First-principles data

formula; symmetry; system; functional; remark; result; experiment
cubic ScRuPdSn; F-43m; -; r2SCAN; -; "electrons per atom (filled shells, Sc 3d) 1.8; band centre from the Fermi level (filled shells, Sc 3d) -2.68 eV; electrons per atom (filled shells, Ru 4d) 7.6; band centre from the Fermi level (filled shells, Ru 4d) -2.14 eV; electrons per atom (filled shells, Pd 4d) 9.3; band centre from the Fermi level (filled shells, Pd 4d) -3.99 eV"; -
orthorhombic PrNiGe; Pnma; -; r2SCAN; -; "density 7.77 g/cm³; states at Fermi level 0.901 per eV per atom"; -
Au3Sn2Bi2; C2/m; -; r2SCAN+rVV10; -; "width of hyperbolic range 0.00 eV; mean interband ε2 from 800 to 2500 nm 65"; -
NbZn2Co; P4/mmm; -; HSE06; without LO-TO splitting; highest zone-center phonon 295 cm⁻¹; -
rhombohedral YMgAu4Al2; R-3m; -; r2SCAN; -; "interband ε2 (3 eV) 12; interband ε2 (5 eV) 5.2"; -
rhombohedral Mg2SeBr2; R-3m; -; r2SCAN+rVV10 shifted to the HSE06 gap; -; "refractive index at long wavelengths 2.05; electronic permittivity 4.20; refractive index at 589 nm 2.11; birefringence at long wavelengths 0.037; birefringence at 589 nm 0.047; Abbe number 25"; -
cubic SrPdZn4; F-43m; -; MS0; -; volume 17 Å³ per atom; -
rhombohedral Y2SbTeCl; R3m; -; r2SCAN+rVV10; -; "density 4.98 g/cm³; energy above competing phases 119 meV/atom; cohesive energy 4.79 eV/atom"; -
tetragonal Fr4VS4; P4_2/nmc; -; r2SCAN+rVV10; -; "Curie temperature 6.3 K; mean field temperature 8.3 K; Curie Weiss temperature 8.3 K; magnon bandwidth 9.2 meV; spin wave stiffness 40 meV Å²; exchange stiffness 0.05 pJ/m"; -
orthorhombic HfZr2Rh2CuAl3; Amm2; -; r2SCAN; -; "plasma frequency 3.38 eV; rms Fermi velocity 5.17 ×10⁵ m/s; resistivity times mean free path 25.1 ×10⁻¹⁶ Ω m²; lowest plasma frequency 1.67 eV; highest plasma frequency 5.34 eV; resistivity times mean free path along best axis 10.9 ×10⁻¹⁶ Ω m²"; -
triclinic Cu7GaAl4; P-1; -; r2SCAN; -; "field gradient Vzz (Ga) -1.05 ×10²¹ V/m²; field gradient's asymmetry (Ga) 0.36; quadrupole coupling size (Ga) 4.36 MHz; highest NQR line (Ga) 2.23 MHz"; -
orthorhombic SrPtAl4; Cmcm; -; r2SCAN; -; bulk modulus 75 GPa; -
triclinic K4ZnO3; P-1; -; r2SCAN; -; "nearest neighbours (Zn–O) 1.89 Å; nearest neighbours (K–O) 2.57 Å"; -
monoclinic RbLiCoCl4; P2_1/m; -; HSE06; -; calculated least direct gap 4.52 eV; -
monoclinic silver pyrosilicate; P2/c; -; HSE06; -; magnetic moment 0.0 μB per atom; -
LaBi2; Cmcm; -; SevenNet-l3i5 (machine-learned potential); -; volume 33 Å³ per atom; -
tetragonal Pd7AuAs2; I4/mmm; -; r2SCAN; -; states at the Fermi level 0.51 per eV per atom; -
trigonal Li2PaI6; P-31c; -; r2SCAN+rVV10; -; "field gradient Vzz (I) 6.55 ×10²¹ V/m²; field gradient's asymmetry (I) 0.19; quadrupole coupling size (I) 109 MHz; highest NQR line (I) 32.5 MHz"; -
cubic MgTiPdIn; F-43m; cell parameters taken from MgScPdIn; LDA; -; "density of states within about 0.2 eV of the Fermi level 0.588 states/eV per atom; mean Fermi velocity 3.573 10⁵ m/s"; -
FrLuS2; R-3m; -; HSE06; -; "elastic constant C44 24.94 GPa; Poisson's ratio (Hill average) 0.242; longitudinal speed of sound in a polycrystal 3.523 km/s; transverse speed of sound in a polycrystal 2.056 km/s; elastic Debye temperature 221.6 K"; -
rhombohedral Cs3LiPa3Se8; R-3m; -; r2SCAN+rVV10; -; magnetisation 0.068 T; -
monoclinic disodium tellurite; P2_1/c; -; r2SCAN; -; volume 14 Å³ per atom; volume 14.67 Å³/atom (diffraction)
trigonal Li2PrIrH8; P-3m1; -; r2SCAN; 4f levels left out; "energy above hull 14 meV/atom; density 5.37 g/cm³; formation energy with spin-orbit coupling -0.544 eV/atom"; -
amorphous Al51Si25Zr24 oxide; -; -; r2SCAN+rVV10; a learned potential made the glass; density 3.52 g/cm³; -
cubic Ca2Ru2O7; Fd-3m; V_Ru⁰, Ru-rich limit; r2SCAN; -; "unrelaxed formation energy 9.79 eV; change of net moment 2 μB"; -
monoclinic Ag2CdSnS4; Pm; electrons in the conduction band; r2SCAN+SOC; The undoped crystal's own electrons and holes change the coefficient by 10 μV/K or more up to 10¹⁹ per cm³ at 300 K, up to 10¹⁹ at 600 K and up to 10²⁰ at 900 K, and the second set's often at heavier doping and lower temperature too. Those values hang on the gap, and on giving electrons and holes the same relaxation time. r2SCAN can close a real gap. HSE06 gives these bands a gap of 0.41 eV; highest power factor over relaxation time (with a coefficient of at least 100 microvolt per K, 900 K) 13 ×10¹⁰ W/(m K² s); -
ruthenium diboride-type RuB2 (110) covered by Bi (0001); -; -; r2SCAN+rVV10; -; "work of separation 1.09 J/m²; contact angle 0 degrees; spacing 2.33 Å"; -
CdZnSe2; R3m; -; r2SCAN+rVV10; -; bulk modulus 59 GPa; -
P4/mbm Nb3Si2 (110)/Pm-3m KMgF3 (110); -; -; r2SCAN+rVV10; this method failed a lab check: work of separation; work of separation 0.899 J/m²; -
Th3P4-type Th3Sb4; -; -; r2SCAN+rVV10; -; bulk modulus 85 GPa; -
tetragonal Y4ZnAl; P4/mmm; -; r2SCAN; -; formation energy -0.3 eV per atom; -
orthorhombic zirconyl fluoride; Pca2_1; -; r2SCAN+rVV10; -; "gap slope with pressure 14.4 meV/GPa; calculated gap slope with log volume -0.65 eV; calculated least direct gap slope with log volume -2.33 eV; hydrostatic bulk modulus 45.0 GPa"; -